Simulation summary

[r2SCAN] Ti2NiRhSb2 (space group No. 160): plasma energy ħω_p = 1.08 eV, Fermi velocity vF (rms) = 1.23 ×10⁵ m/s, product of electrical resistivity ρ and carrier mean free path λ = 57.0 ×10⁻¹⁶ Ω m², plasma frequency along the direction where it is lowest = 0.50 eV, Drude plasma energy (maximum over directions) = 1.28 eV, ρλ product along the best axis = 42.2 ×10⁻¹⁶ Ω m²
[LDA] GeP (space group No. 166): volume per atom = 20.7 Å^3/atom; vs measured: GeP (C2/m): volume 20.75 Å³/atom (90 K, diffraction)
[r2SCAN] ordered Ga0.5Al1.5O3 (space group No. 2): Pugh ratio (K/G) = 1.91, longitudinal wave velocity = 8.90 km s⁻¹, transverse acoustic velocity = 4.94 km s⁻¹, average acoustic velocity = 5.50 km s⁻¹, ΘD = 771 K, minimal lattice thermal conductivity (k_min) = 2.3 W m-1 K-1
[r2SCAN] Ca4RhCu3 (space group No. 25): ε2 at 3 eV excluding the intraband (Drude) term = 7.0, ε2 at 5 eV excluding the intraband (Drude) term = 3.1
[r2SCAN] BaPd5As3 (space group No. 63): 4p orbital population per As atom (occupied states) = 3.7, barycentre of the filled part of the As 4p band referenced to the Fermi energy = -4.08 eV
[r2SCAN+U and HSE06] V2O3 (space group C2/c): ion-clamped dielectric constant = 5.69, phonon contribution to the static permittivity = 8.61, refr. index = 2.39, n_max − n_min = 0.140, reflectivity below the band gap = 0.168, electronic contribution to the polarizability = 7.39 Å³ per formula unit
[HSE06] CaCuO2 (space group No. 65): volume per atom = 11.8 Å^3/atom
[r2SCAN] ScNb2O6 (space group No. 14): ΔHf = -3.14 eV per atom